First-principles data

Within r2SCAN+D4, chalcopyrite ZnSnP2 (space group I-42d) (remark: without LO-TO splitting) is found to have a top zone-centre optical mode of 361 cm-1. Within DFT (r2SCAN), intermetallic Sc2FeCo2 (space group Immm) is found to have a mean Bader charge on scandium atoms of 1.49 e, a mean Bader charge on iron atoms of -0.51 e and a mean Bader charge on cobalt atoms of -1.24 e. Y5SbTe4 (space group I4/mmm) was studied in r2SCAN+rVV10, where its electric field gradient Vzz at Sb equals -3.72 ×10²¹ V/m², its Sb quadrupolar asymmetry parameter ηQ equals 0.00, its absolute value of the nuclear quadrupole coupling constant of antimony equals 48.8 MHz and its highest-frequency Sb NQR line equals 14.6 MHz. TaP2O7 (space group P21) was studied in DFT (r2SCAN), where its slope of Eg versus pressure equals 37.4 meV/GPa, its computed band-gap deformation potential dE_g/d ln V equals -1.83 eV, its computed aV (lowest direct gap) equals -1.83 eV, its normalized volume derivative of the magnetic moment, (V/M)(dM/dV) equals -0.02 and its bulk modulus equals 49.1 GPa. FeAl (space group Pm-3m) was studied in RPBE (remark: in the listed cell's axes, as a mean over any domains of the calculated P4/mmm structure), where its elastic stiffness coefficient c11 equals 219 GPa, its elastic stiffness coefficient c12 equals 90.8 GPa, its elastic stiffness coefficient c13 equals 90.8 GPa, its elastic stiffness coefficient c33 equals 219 GPa, its elastic stiffness coefficient c44 equals 126 GPa and its elastic stiffness coefficient c66 equals 126 GPa. rubidium lead gallium fluoride (RbPbGaF6) (space group P312) was studied in r2SCAN shifted to the HSE06 gap, where its ordinary-ray index of refraction at a wavelength of 589 nm equals 1.52 and its nc(589 nm) equals 1.49. niobium dioxide (NbO2) (space group P21/c) was studied in r2SCAN+rVV10, where its magnetization M equals 0.00 Bohr magnetons per atom. Within r2SCAN+rVV10, tin disulfide (SnS2) (space group R-3m) (at 300 K) is found to have a third- to second-order force ratio F3/F2 in percent at classical thermal displacements of 16, a four-phonon share of heat-carrying phonon scattering in per cent of 4 and a wave-like tunneling share of κL in percent of 1. cadmium beryllium oxide (CdBeO2) (space group Pna21) was studied in DFT (r2SCAN), where its vibrational free energy at 50 K equals 78 meV per atom, its vibrational free energy at 100 K equals 76 meV per atom, its vibrational free energy at 200 K equals 68 meV per atom, its vibrational free energy at 298 K equals 53 meV per atom, its vibrational free energy at 600 K equals -26 meV per atom and its vibrational free energy at 1000 K equals -185 meV per atom. Within rVV10, intermetallic NiAu4 (space group I4/mmm) is found to have a DOS within ~0.2 eV of EF of 0.489 states/eV per atom. Within DFT (r2SCAN), Sr5Ge3F (space group I4/mcm) is found to have a net magnetization of 0.043 T and a spin polarisation P(EF) of -56 %. Within DFT (r2SCAN), Fe2BaOS2 (space group Pmmn) (at 300 K) is found to have a 50% thermal conductivity accumulation frequency of 45 cm-1 and a 90% thermal conductivity accumulation frequency of 108 cm-1. Within DFT (r2SCAN), Se on O's site in amorphous In2O3 (mean over sites) (remark: the same calculation in HSE06 failed its lab check; a learned potential made the glass) is found to have a (+/2+) charge transition level above the VBM of 1.44 eV, a (0/+) charge transition level above the VBM of 0.63 eV and a (0/2+) charge transition level above the VBM of 1.03 eV. Within DFT (r2SCAN), Bi3NF6 (space group Pbcm) is found to have an E above hull of 66 meV per atom, a cohesion energy of 3.72 eV per atom, a ρ_calc of 8.15 g cm⁻³ and a SOC-corrected formation energy of -1.882 eV per atom. A native S interstitial in As2SeS2 (space group P21/c) was studied in r2SCAN+rVV10 with HSE06 band edges, where its (+/2+) charge transition level above the VBM equals 0.14 eV, its (+/2+) charge transition level below the CBM equals 1.65 eV, its (0/+) charge transition level above the VBM equals 0.22 eV and its (0/+) charge transition level below the CBM equals 1.57 eV. molybdenum manganese silicide (Mo2Mn3Si) (space group P63/mmc) was studied in DFT (r2SCAN), where its electronic DOS at the Fermi energy equals 0.75 per eV per atom. Within r2SCAN+U, MnGe2F6 (space group P21/c) (at 300 K) is found to have a κ-weighted median phonon group velocity for transport along the least conductive direction of 1.1 km/s and a median relaxation time of heat-carrying phonons along the lowest-κ direction of 4.0 ps. Within DFT (r2SCAN), intermetallic Y2RhAl8 (space group P4/mmm) is found to have a 400–700 nm absorption cross section per volume of a sphere in water in the small-particle limit of 12 μm²/μm³ and a 700–1350 nm absorption cross section per volume of a sphere in water in the small-particle limit of 5.1 μm²/μm³. tantalum rhodium gallium antimonide (Ta2Rh2GaSb) (space group I-42d) was studied in DFT (r2SCAN), where its K/G equals 2.45, its P-wave velocity VP equals 5.02 km/s, its transverse elastic wave velocity vt equals 2.58 km/s, its average sound speed v_avg equals 2.89 km/s, its ΘD equals 326 K and its κ_min equals 0.81 W/(m K). intermetallic MgIrIn (space group P42/mmc) was studied in DFT (r2SCAN), where its Ir-5d N(EF) per eV per Ir atom equals 0.38, its In-5s N(EF) per eV per In atom equals 0.060 and its In-5p N(EF) per eV per In atom equals 0.34. Within r2SCAN+rVV10, Zn4P6S18 (space group C2/m) is found to have a mean atomic volume of 22.4 Å3/atom. As measured, Zn4P6S18 (C2/m) has a volume of 22.62 Å³/atom (diffraction). zinc cadmium mercury telluride (ZnCdHg2Te4) (space group P-42m) was studied in hybrid DFT (HSE06), where its computed E_gap equals 0.81 eV. Within DFT (r2SCAN), OsRb2O2F4 (space group C2/m) (+2.25% shear strain between [010] and [100]) is found to have a lowest Γ-point phonon frequency excluding acoustic modes (imaginary reported as negative) of 69.35 cm-1, a relative permittivity εr (electronic contribution, averaged over directions) of 2.546 and an orientationally averaged refractive index in the long-wavelength limit of 1.596. Sn3Cd3STe5 (space group Cm) (on the lattice of Sn3Ge3STe5) was studied in AM05, where its computed E_gap equals 0.00 eV. barium gold gallium germanide (BaAu2GaGe) (space group P4/nmm) was studied in DFT (r2SCAN), where its ε2^inter(0.5 eV) equals 58, its ε2^inter(0.75 eV) equals 42, its ε2^inter(1 eV) equals 40, its ε2^inter(1.25 eV) equals 35, its ε2^inter(1.5 eV) equals 27 and its ε2^inter(2 eV) equals 17. Within DFT (r2SCAN), intermetallic La4AuIn3 (space group P4/mmm) (remark: metallic, and in good metals electrons carry most of the heat) is found to have a K/G of 2.64, a P-wave velocity VP of 3.25 km/s, a transverse elastic wave velocity vt of 1.63 km/s, an average sound speed v_avg of 1.83 km/s, a ΘD of 175 K and a κ_min of 0.38 W/(m K). Within DFT (r2SCAN), PbNa4Si2S6 (space group C2) is found to have an effective hole mass along a direction tilted 9° from the normal to the a–b plane of 0.53 m0, a hole effective mass mh* at 9° from [100] of 2.3 m0 and a mh* (∥ b) of 2.4 m0. intermetallic BaPt5Ga2 (space group Immm) was studied in DFT (r2SCAN), where its mean Ba Bader volume equals 22.8 Å3, its mean Pt Bader volume equals 20.3 Å3 and its mean Ga Bader volume equals 11.4 Å3. Within DFT (r2SCAN), strontium germanide (Sr3Ge5) (space group P-62m) is found to have a lightness in the CIE L*a*b* color space of 71, a CIE a* of 1, a color parameter b* of -4 and a chroma in the CIE L*a*b* colour space of 4. Within hybrid DFT (HSE06), H at an interstitial site in calcium gallium nitride (Ca3Ga2N4) (space group C2/c) is found to have a (−/+) charge transition level above the VBM of 2.07 eV and a (−/+) charge transition level below the CBM of 1.11 eV. Within r2SCAN with HSE06 band edges, O vacancy in La2Ti2O7 (space group P21) (site 2a at 0.4 0.76 0.06) (remark: further charges may be stable) is found to have a zero-phonon energy for hole capture at a centre of charge +1 of 3.83 eV, a relaxation energy E_rel (hole capture, initial charge +1) of 0.91 eV, an average phonon energy for hole capture in charge state +1 of 67 meV, a lower-bound estimate of the Huang–Rhys parameter S for hole trapping in charge state +1 of 13.6, a classical activation energy for non-radiative capture of a hole by the defect with charge +1 of 2.32 eV and an emission maximum assuming radiative hole capture by a center of charge +1 of 2.91 eV. The (10-2) surface of In2O5P (space group P-1) (outermost layer O, subsurface O and O) was studied in DFT (r2SCAN), where its Δz of surface O (positive away from the slab center) equals -0.32 Å.